When cubic perovskite SrCoO3 [Pm-3m] is calculated with r²SCAN, the maximum on-site magnetic moment is 2.17 Bohr magnetons, the Js is 0.60 T, the magnitude of the spin polarization at the Fermi level is 64 % and the magnetic energy difference ΔE = E_other − EFM (lowest-energy other order) is 37 meV per magnetic atom. When it is measured, the ordered moment is 2.5 μB (cubic perovskite, single crystal, for Co, high-pressure synthesis) and the saturation moment per atom is 0.5 μB (cubic perovskite).
When trigonal Mn2NaTe3 [P-3m1, no. 164] is calculated with r²SCAN, the maximum on-site magnetic moment is 4.33 Bohr magnetons, the Js is 0.66 T, the magnitude of the spin polarization at the Fermi level is 100 % and the magnetic energy difference ΔE = E_other − EFM (lowest-energy other order) is 5 meV per magnetic atom.
When hexagonal NiCa [P63/mmc, no. 194] is calculated with r2SCAN+rVV10 (remark: the magnetic order is undecided), the maximum on-site magnetic moment is 0.14 Bohr magnetons, the Js is 0.02 T, the magnitude of the spin polarization at the Fermi level is 29 % and the magnetic energy difference ΔE = E_other − EFM (lowest-energy other order) is 2 meV per magnetic atom.
We ran r²SCAN on tetragonal In4Fe8Sc [I4/mmm, no. 139] and found that its maximum on-site magnetic moment is 3.07 Bohr magnetons, its Js is 1.20 T, its magnitude of the spin polarization at the Fermi level is 24 % and its magnetic energy difference ΔE = E_other − EFM (lowest-energy other order) is 177 meV per magnetic atom.
We ran r2SCAN+U on triclinic RhCu2O2F [P-1, no. 2] (remark: the magnetic order is undecided) and found that its maximum on-site magnetic moment is 0.72 Bohr magnetons, its Js is 0.04 T, its magnitude of the spin polarization at the Fermi level is 69 % and its magnetic energy difference ΔE = E_other − EFM (lowest-energy other order) is -1 meV per magnetic atom.
When rhombohedral AlFeLa2O6 [R-3, no. 148] is calculated with r²SCAN, the maximum on-site magnetic moment is 3.91 Bohr magnetons, the Js is 0.00 T and the magnetic energy difference ΔE = E_other − EFM (lowest-energy other order) is -17 meV per magnetic atom.
When orthorhombic AlFe3Ni2O8 [Imma, no. 74] is calculated with r²SCAN, the maximum on-site magnetic moment is 3.74 Bohr magnetons, the Js is 0.00 T and the magnetic energy difference ΔE = E_other − EFM (lowest-energy other order) is -206 meV per magnetic atom. Experiment gives NiFe1.5Al0.5O4 (alloy, Fd-3m) a saturation moment per atom of 0.071 μB (slowly cooled from 1400 C).
When tetragonal Cr3Sr2As2O2 [I4/mmm, no. 139] is calculated with r²SCAN, the maximum on-site magnetic moment is 3.13 Bohr magnetons, the Js is 0.00 T, the magnitude of the spin polarization at the Fermi level is 0.00 % and the magnetic energy difference ΔE = E_other − EFM (lowest-energy other order) is -205 meV per magnetic atom. Experiment gives it an ordered moment of 2.19 μB (for Cr, 4 K, neutron powder diffraction).
We ran r2SCAN+U on triclinic Mo3Li5O12 [P-1, no. 2] (remark: the magnetic order is undecided) and found that its maximum on-site magnetic moment is 0.45 Bohr magnetons, its Js is 0.04 T and its magnetic energy difference ΔE = E_other − EFM (lowest-energy other order) is 0.0 meV per magnetic atom.
When cubic Mn4YLu [F-43m, no. 216] is calculated with r²SCAN, the maximum on-site magnetic moment is 3.82 Bohr magnetons, the Js is 0.00 T, the magnitude of the spin polarization at the Fermi level is 0.00 % and the magnetic energy difference ΔE = E_other − EFM (lowest-energy other order) is -278 meV per magnetic atom.
We ran r2SCAN+U on alpha-VO5S [P4/n, no. 85] (remark: the magnetic order is undecided) and found that its maximum on-site magnetic moment is 0.73 Bohr magnetons, its Js is 0.15 T and its magnetic energy difference ΔE = E_other − EFM (lowest-energy other order) is 0.2 meV per magnetic atom.
We ran r2SCAN+U on BiNiO4 [I41md] and found that its maximum on-site magnetic moment is 1.17 Bohr magnetons, its Js is 0.17 T and its magnetic energy difference ΔE = E_other − EFM (lowest-energy other order) is 39 meV per magnetic atom.